Simulation summary

1. Ca2PtO4 [Pbca]: DFT (r2SCAN) mean atoms-in-molecules (AIM) charge on Ca 1.58 e, mean atoms-in-molecules (AIM) charge on Pt 1.54 e, mean atoms-in-molecules (AIM) charge on O -1.17 e
2. Na2LiPS4 [I-42m]: hybrid DFT (HSE06) theoretical bandgap 3.4 eV
3. Bi2OS2 [P4/nmm]: GW (G₀W₀@r2SCAN) theoretical bandgap 1.4 eV; vs observed: optical gap 0.99 eV (from a Tauc plot that assumes a direct transition, at an unstated temperature, by diffuse reflectance, on a powder)
4. LiLaF4 [I41/a]: DFT (r2SCAN) La quadrupolar coupling magnitude 39.1 MHz, frequency of the uppermost La NQR line 8.37 MHz, EFG tensor eigenvalue Vzz for F -2.44 ×10²¹ V/m², F quadrupolar asymmetry parameter ηQ 0.17
5. Au5Sn2Ge2 [C2/m]: DFT (r2SCAN) optical dielectric constant (real part, 633 nm) -9.7, imaginary permittivity ε″ at 633 nm 25
6. thallium oxalate [P21/c]: r2SCAN+rVV10 mean on-site force constant Φii of Tl 44 N/m, mean on-site force constant Φii of C 830 N/m, mean on-site force constant Φii of O 387 N/m
7. Sr3CaFe4O12 [P4/mmm]: hybrid DFT (HSE06) highest Fe on-site moment magnitude within atom-centered spheres 3.51 μ_B
8. SrAg(SO4)2 [P-1]: hybrid DFT (HSE06) highest Ag on-site moment magnitude within atom-centered spheres 0.57 μ_B
9. Cs2MnNp2Se6 [C2/m]: r2SCAN+rVV10 electron band mass 31.00 mₑ
10. beryllia [P63/m]: DFT (r2SCAN) vibrational free energy at 50 K 115 meV atom⁻¹, vibrational free energy at 100 K 114 meV atom⁻¹, vibrational free energy at 200 K 112 meV atom⁻¹, vibrational free energy at 298 K 107 meV atom⁻¹, vibrational free energy at 600 K 62 meV atom⁻¹, vibrational free energy at 1000 K -45 meV atom⁻¹
11. Sb2Ga2SSe5 [P-3m1], +0.5% uniaxial strain along [11-20]: vdW-DF-cx DOS near EF (about ±0.2 eV) 0.164 states/eV per atom
12. Na2PHS4 [Pmn21]: r2SCAN+rVV10 hull distance 62 meV atom⁻¹, E_coh per atom 3.29 eV per atom, density 1.88 g/cm^3